crystal, symmetry, case, functional, remark, result, measured
Cs₃KCd₂Br₈, "P3̄m1, No. 164", -, r2SCAN+rVV10, -, distance to the next valence band 0.00 eV, -
Hf2Ti2Hg2AlGa, Pmm2, -, PBEsol, -, density of states within about 0.4 eV of the Fermi level 0.833 states/eV per atom, -
B20 manganese monosilicide, -, -, PBEsol, -, bulk modulus 220 GPa, bulk modulus = 167 GPa (X-ray diffraction in a diamond anvil cell)
rutile germanium dioxide, "P4₂/mnm, No. 136", vacancy-Si pair (V_O–Si_Ge), HSE06, -, transition level above valence band (+2/0) 2.69 eV; transition level below conduction band (+2/0) 1.05 eV, -
C₁₄H₁₂CdN₈S₂, "P1̄, No. 2", electrons in the conduction band, r2SCAN+SOC, "The electrons are so heavy that they may hop rather than move in bands, which the calculation assumes", Seebeck coefficient at 300 K (doping 1e+18 per cm³) -709 μV/K; Seebeck coefficient at 300 K (doping 1e+19 per cm³) -510 μV/K; Seebeck coefficient at 300 K (doping 1e+20 per cm³) -311 μV/K; Seebeck coefficient at 300 K (doping 1e+21 per cm³) -111 μV/K, -
BaO4IBr, Aea2, -, r2SCAN+D3(BJ)-ATM, -, electron effective mass 0.71 m_e, -
K3BP2, C2/c, holes, r2SCAN+SOC, -, highest power factor over relaxation time (300 K) 11 ×10¹⁰ W/(m K² s); highest power factor over relaxation time (600 K) 22 ×10¹⁰ W/(m K² s); highest power factor over relaxation time (900 K) 27 ×10¹⁰ W/(m K² s), -
K₃AuI₂, "Immm, No. 71", -, r2SCAN+rVV10, -, field gradient Vzz (I) 1.19 ×10²¹ V/m²; field gradient's asymmetry (I) 0.65; quadrupole coupling size (I) 19.7 MHz; highest NQR line (I) 5.53 MHz, -
Hf₂Ni₂Sn, "P4₂/mnm, No. 136", -, r²SCAN, -, "electrons per atom (filled shells, Sn 5p) 3.0; band centre from the Fermi level (filled shells, Sn 5p) -3.66 eV", -
Gd₂WO₆, "P2/c, No. 13", -, r²SCAN, -, rms displacement along one axis at 0 K (Gd) 0.031 Å; rms displacement along one axis at 0 K (W) 0.026 Å; rms displacement along one axis at 0 K (O) 0.055 Å, -
In₅Te₆, "C2/m, No. 12", under biaxial strain of -4.5% in the (010) plane, v2-sregTM, -, density of states within about 0.4 eV of the Fermi level 0.288 states/eV per atom, -
InC₄S₂F₂, "P1̄, No. 2", -, rev-vdW-DF2, -, formation energy -0.34 eV/atom, -
ScWN₃, "R3c, No. 161", -, r²SCAN, -, r2SCAN gap without the coupling 1.81 eV, -
Gd₃PdAl₃Ge₂, "P6̄2m, No. 189", -, r²SCAN, -, field gradient Vzz (Gd) -2.81 ×10²¹ V/m²; field gradient's asymmetry (Gd) 0.02; quadrupole coupling size (Gd) 86.4 MHz; highest NQR line (Gd) 43.2 MHz; field gradient Vzz (Pd) 0.16 ×10²¹ V/m²; field gradient's asymmetry (Pd) 0.67, -
Cr₂TaS₆, "C2/m, No. 12", -, r2SCAN+rVV10, -, largest spin moment within a sphere 2.41 μB, -
Mg₂PbSiP₄, "I4̄, No. 82", constrained to the Mg₂PbSiAs₄ lattice, PET-OMat-S (machine-learned potential), -, lowest optical phonon at the zone centre (negative if imaginary) 96.47 cm⁻¹, -